{"formula": "FO2Sb", "sg": "C2/c", "xc": "DFT-r2SCAN", "heat capacity at constant volume (50 K) [J/(mol K)]": 9.2, "heat capacity at constant volume (100 K) [J/(mol K)]": 30.8, "heat capacity at constant volume (200 K) [J/(mol K)]": 60.8, "heat capacity at constant volume (298 K) [J/(mol K)]": 75.6, "heat capacity at constant volume (600 K) [J/(mol K)]": 92.0, "heat capacity at constant volume (1000 K) [J/(mol K)]": 96.8}
{"formula": "InLiSe2", "sg": "Pna21", "measured": "heat capacity = 95.08 J/(mol K) (295 K, calorimetry)", "xc": "r2SCAN+rVV10", "heat capacity at constant volume (50 K) [J/(mol K)]": 33.6, "heat capacity at constant volume (100 K) [J/(mol K)]": 60.0, "heat capacity at constant volume (200 K) [J/(mol K)]": 84.0, "heat capacity at constant volume (298 K) [J/(mol K)]": 92.0, "heat capacity at constant volume (600 K) [J/(mol K)]": 97.6, "heat capacity at constant volume (1000 K) [J/(mol K)]": 99.2}
{"formula": "MgO", "sg": "R-3m", "measured": "MgO (Fm-3m): heat capacity = 37.2 J/(mol K) (298 K, microcrystal)", "xc": "DFT-r2SCAN", "heat capacity at constant volume (50 K) [J/(mol K)]": 1.0, "heat capacity at constant volume (100 K) [J/(mol K)]": 8.4, "heat capacity at constant volume (200 K) [J/(mol K)]": 27.0, "heat capacity at constant volume (298 K) [J/(mol K)]": 36.8, "heat capacity at constant volume (600 K) [J/(mol K)]": 46.0, "heat capacity at constant volume (1000 K) [J/(mol K)]": 48.4}
{"formula": "Ba3OSb2", "sg": "Pbam", "xc": "r2SCAN+rVV10", "heat capacity at constant volume (50 K) [J/(mol K)]": 78.0, "heat capacity at constant volume (100 K) [J/(mol K)]": 116.4, "heat capacity at constant volume (200 K) [J/(mol K)]": 138.6, "heat capacity at constant volume (298 K) [J/(mol K)]": 144.0, "heat capacity at constant volume (600 K) [J/(mol K)]": 148.2, "heat capacity at constant volume (1000 K) [J/(mol K)]": 149.4}
{"formula": "N11Si6Sm3", "sg": "P4bm", "xc": "DFT-r2SCAN", "heat capacity at constant volume (50 K) [J/(mol K)]": 38, "heat capacity at constant volume (100 K) [J/(mol K)]": 106, "heat capacity at constant volume (200 K) [J/(mol K)]": 224, "heat capacity at constant volume (298 K) [J/(mol K)]": 308, "heat capacity at constant volume (600 K) [J/(mol K)]": 428, "heat capacity at constant volume (1000 K) [J/(mol K)]": 470}
{"formula": "D022 Pd3Ta", "sg": "I4/mmm", "xc": "DFT-r2SCAN", "heat capacity at constant volume (50 K) [J/(mol K)]": 32.0, "heat capacity at constant volume (100 K) [J/(mol K)]": 70.4, "heat capacity at constant volume (200 K) [J/(mol K)]": 90.8, "heat capacity at constant volume (298 K) [J/(mol K)]": 95.6, "heat capacity at constant volume (600 K) [J/(mol K)]": 98.8, "heat capacity at constant volume (1000 K) [J/(mol K)]": 99.2}
{"formula": "Al2GaN3", "sg": "Cc", "xc": "DFT-r2SCAN", "heat capacity at constant volume (50 K) [J/(mol K)]": 4.8, "heat capacity at constant volume (100 K) [J/(mol K)]": 24.0, "heat capacity at constant volume (200 K) [J/(mol K)]": 64.2, "heat capacity at constant volume (298 K) [J/(mol K)]": 94.2, "heat capacity at constant volume (600 K) [J/(mol K)]": 131.4, "heat capacity at constant volume (1000 K) [J/(mol K)]": 142.8}
{"formula": "chalcopyrite As2CdSi", "xc": "DFT-r2SCAN", "heat capacity at constant volume (50 K) [J/(mol K)]": 30.4, "heat capacity at constant volume (100 K) [J/(mol K)]": 57.2, "heat capacity at constant volume (200 K) [J/(mol K)]": 82.0, "heat capacity at constant volume (298 K) [J/(mol K)]": 90.8, "heat capacity at constant volume (600 K) [J/(mol K)]": 97.2, "heat capacity at constant volume (1000 K) [J/(mol K)]": 98.8}
{"formula": "stannite Cu2ZnGeSe4", "sg": "I-42m", "xc": "DFT-r2SCAN", "heat capacity at constant volume (50 K) [J/(mol K)]": 68.0, "heat capacity at constant volume (100 K) [J/(mol K)]": 134.4, "heat capacity at constant volume (200 K) [J/(mol K)]": 178.4, "heat capacity at constant volume (298 K) [J/(mol K)]": 189.6, "heat capacity at constant volume (600 K) [J/(mol K)]": 196.8, "heat capacity at constant volume (1000 K) [J/(mol K)]": 198.4}
{"formula": "La3Ru", "sg": "Pnma", "xc": "DFT-r2SCAN", "heat capacity at constant volume (50 K) [J/(mol K)]": 67.6, "heat capacity at constant volume (100 K) [J/(mol K)]": 89.6, "heat capacity at constant volume (200 K) [J/(mol K)]": 96.8, "heat capacity at constant volume (298 K) [J/(mol K)]": 98.4, "heat capacity at constant volume (600 K) [J/(mol K)]": 99.6, "heat capacity at constant volume (1000 K) [J/(mol K)]": 99.6}
{"formula": "Ag3F7Ge", "sg": "Cm", "xc": "DFT-r2SCAN", "heat capacity at constant volume (50 K) [J/(mol K)]": 88, "heat capacity at constant volume (100 K) [J/(mol K)]": 143, "heat capacity at constant volume (200 K) [J/(mol K)]": 207, "heat capacity at constant volume (298 K) [J/(mol K)]": 236, "heat capacity at constant volume (600 K) [J/(mol K)]": 263, "heat capacity at constant volume (1000 K) [J/(mol K)]": 271}
{"formula": "Ti3Ni4Bi2Sb2", "sg": "I-42m", "xc": "DFT-r2SCAN", "heat capacity at constant volume (50 K) [J/(mol K)]": 65, "heat capacity at constant volume (100 K) [J/(mol K)]": 158, "heat capacity at constant volume (200 K) [J/(mol K)]": 234, "heat capacity at constant volume (298 K) [J/(mol K)]": 255, "heat capacity at constant volume (600 K) [J/(mol K)]": 270, "heat capacity at constant volume (1000 K) [J/(mol K)]": 273}
{"formula": "In3LaTe6Y2", "sg": "C2/m", "xc": "r2SCAN+rVV10", "heat capacity at constant volume (50 K) [J/(mol K)]": 182, "heat capacity at constant volume (100 K) [J/(mol K)]": 258, "heat capacity at constant volume (200 K) [J/(mol K)]": 288, "heat capacity at constant volume (298 K) [J/(mol K)]": 294, "heat capacity at constant volume (600 K) [J/(mol K)]": 298, "heat capacity at constant volume (1000 K) [J/(mol K)]": 299}
{"formula": "Bi2CuO4", "sg": "I4cm", "xc": "DFT-r2SCAN", "heat capacity at constant volume (50 K) [J/(mol K)]": 36.4, "heat capacity at constant volume (100 K) [J/(mol K)]": 70.7, "heat capacity at constant volume (200 K) [J/(mol K)]": 118.3, "heat capacity at constant volume (298 K) [J/(mol K)]": 142.8, "heat capacity at constant volume (600 K) [J/(mol K)]": 165.2, "heat capacity at constant volume (1000 K) [J/(mol K)]": 170.8}
{"formula": "MnSeO3", "sg": "P21/c", "xc": "r2SCAN+U", "heat capacity at constant volume (50 K) [J/(mol K)]": 24.0, "heat capacity at constant volume (100 K) [J/(mol K)]": 51.0, "heat capacity at constant volume (200 K) [J/(mol K)]": 81.0, "heat capacity at constant volume (298 K) [J/(mol K)]": 97.0, "heat capacity at constant volume (600 K) [J/(mol K)]": 115.5, "heat capacity at constant volume (1000 K) [J/(mol K)]": 121.0}
{"formula": "Ag2GeMgS4", "sg": "I-4", "xc": "DFT-r2SCAN", "heat capacity at constant volume (50 K) [J/(mol K)]": 63.2, "heat capacity at constant volume (100 K) [J/(mol K)]": 110.4, "heat capacity at constant volume (200 K) [J/(mol K)]": 162.4, "heat capacity at constant volume (298 K) [J/(mol K)]": 180.8, "heat capacity at constant volume (600 K) [J/(mol K)]": 194.4, "heat capacity at constant volume (1000 K) [J/(mol K)]": 197.6}